a crystalline AlRu electrode on a-Al2O3 was studied in r²SCAN (remark: a learned potential made the glass), where its work function of the separated electrode equals 4.516 eV and its unrelaxed interfacial separation energy per unit area equals 2.124 J m⁻².
Pt6In2BP (I4mm) was studied in r²SCAN, where its DOS at the Fermi level (SOC included) equals 0.32 per eV per atom.
cubic scandium oxide (r2SCAN-optimized structure) was studied in CAM-B3LYP, where its calculated E_g equals 8.91 eV. Experimentally, Sc2O3 (Ia-3) has an optical gap of 5.65 eV (polycrystal, Tauc analysis of the UV absorption edge).
hexagonal Fe2Ge was studied in r²SCAN (remark: doubtful), where its mean atomic volume equals 12.4 Å3/atom.